| crystal | symmetry | case | theory | remark | result | expt. |
|---|---|---|---|---|---|---|
| Au3InSb2 | I4/mmm | +3.6% shear strain between [100] and [001] | r2SCAN+D4 | - | density of states within about 0.2 eV of the Fermi energy 0.392 states/eV per atom | - |
| hexagonal Hf4MgC2As | P-6m2 | -0.8% uniaxial strain along [0001] | r2SCAN | - | density of states within about 0.2 eV of the Fermi energy 0.518 states/eV per atom; strain energy E_s 0.658 meV atom⁻¹; uniaxial stress (+ tensile, − compressive) -1.550 GPa | - |
| TaRuN | P4/nmm | - | r2SCAN | - | density of states within about 0.2 eV of the Fermi energy 0.576 states/eV per atom | - |
| monoclinic Co2Ag3Cu2 | C2/m | - | TM | - | density of states within about 0.2 eV of the Fermi energy 0.630 states/eV per atom; spin polarisation near the Fermi level -54.17 %; largest atomic spin magnetic moment 1.803 μB | - |
| orthorhombic Al5AsSe4 | Immm | - | HSE06 | - | density of states within about 0.2 eV of the Fermi energy 0.281 states/eV per atom | - |
| Heusler NbCo2Al | Fm-3m | -0.8% biaxial strain in the (001) plane | PBEsol | - | density of states within about 0.2 eV of the Fermi energy 0.373 states/eV per atom; average Fermi velocity 2.989 10⁵ m/s; spin polarisation near the Fermi level 44.36 %; largest atomic spin magnetic moment 1.008 μB; strain energy E_s 1.635 meV atom⁻¹; average in-plane normal stress (+ tensile, − compressive) -2.445 GPa | unstrained NbCo2Al (Fm-3m): ordered moment = 0.67 μB (for Co) |
| rhombohedral MgLaPtAu | R3m | - | revTPSS | - | density of states within about 0.2 eV of the Fermi energy 0.456 states/eV per atom; average Fermi velocity 5.873 10⁵ m/s | - |
| orthorhombic Sc4As3Te | Cmmm | - | MS-B86bl | - | density of states within about 0.2 eV of the Fermi energy 0.268 states/eV per atom | - |
| α-ThSi2-type LaSi2 | - | - | r2SCAN | - | density of states within about 0.2 eV of the Fermi energy 0.439 states/eV per atom | - |
| tetragonal ordered Cd0.5Mg0.5Se | P4/mmm | - | PBEsol | - | density of states within about 0.2 eV of the Fermi energy 0.166 states/eV per atom; average Fermi velocity 3.324 10⁵ m/s | - |
| orthorhombic WIrCo2 | Cmcm | +1.6% biaxial strain in the (010) plane | PBEsol | - | density of states within about 0.2 eV of the Fermi energy 0.807 states/eV per atom; spin polarisation near the Fermi level 1.14 %; largest atomic spin magnetic moment 0.333 μB; strain energy E_s 12.04 meV atom⁻¹; average in-plane normal stress (+ tensile, − compressive) 9.657 GPa | - |
| Fe5Co2Pd | R3m | - | r2SCAN | - | density of states within about 0.2 eV of the Fermi energy 0.626 states/eV per atom; spin polarisation near the Fermi level -58.62 %; largest atomic spin magnetic moment 3.094 μB | - |
| cubic CuIr7 | Fm-3m | -3% biaxial strain in the (001) plane, other dimensions held | HISS+SOC | doubtful: the average over energy may be far from the value at the Fermi level itself, and can even change the other way | density of states within about 0.2 eV of the Fermi energy 0.603 states/eV per atom | - |
| HfNbTi2C4 | Cmmm | - | TM | - | density of states within about 0.2 eV of the Fermi energy 0.243 states/eV per atom | - |
| tetragonal Nb4N5 | I4/m | (110) surface plane, 9.7 Å film | PBEsol | - | density of states within about 0.2 eV of the Fermi energy 0.235 states/eV per atom | - |
| MoW3 | P4/mmm | - | HSE06 | - | density of states within about 0.2 eV of the Fermi energy 0.372 states/eV per atom; average Fermi velocity 5.676 10⁵ m/s | - |
| orthorhombic In3GaP3Bi | Pmm2 | - | r2SCAN | - | density of states within about 0.2 eV of the Fermi energy 0.024 states/eV per atom | - |
| Hf4Zr2FeAs2 | Amm2 | - | HSE06 | - | density of states within about 0.2 eV of the Fermi energy 0.504 states/eV per atom | - |
| SrScAg2Ga2 | P-3m1 | +2.25% uniaxial strain along [0001] | optB86b-vdW | - | density of states within about 0.2 eV of the Fermi energy 0.560 states/eV per atom; strain energy E_s 2.497 meV atom⁻¹; uniaxial stress (+ tensile, − compressive) 1.794 GPa | - |
| orthorhombic YbNiIn2 | Cmcm | - | AM05 | - | density of states within about 0.2 eV of the Fermi energy 0.448 states/eV per atom | - |
| tetragonal Ti2NbAl5 | I4/mmm | - | r2SCAN | - | density of states within about 0.2 eV of the Fermi energy 0.570 states/eV per atom; isotropic shear modulus μ (Hill approximation) 84.27 GPa; VRH Young's modulus 207.3 GPa; elastic stiffness coefficient c11 199.8 GPa; elastic stiffness coefficient c12 101.7 GPa; elastic stiffness coefficient c13 83.27 GPa | - |
| tetragonal YSc2Ga2N5 | I4/mmm | on the lattice of YSc2In2N5 | r2SCAN+rVV10 | - | density of states within about 0.2 eV of the Fermi energy 0.028 states/eV per atom | - |
| hexagonal MnWN2 | P63/mmc | - | WC | - | density of states within about 0.2 eV of the Fermi energy 0.377 states/eV per atom; largest atomic spin magnetic moment 2.403 μB | - |
| orthorhombic Mg2CuGa3 | Pmm2 | - | PBEsol | - | density of states within about 0.2 eV of the Fermi energy 0.324 states/eV per atom | - |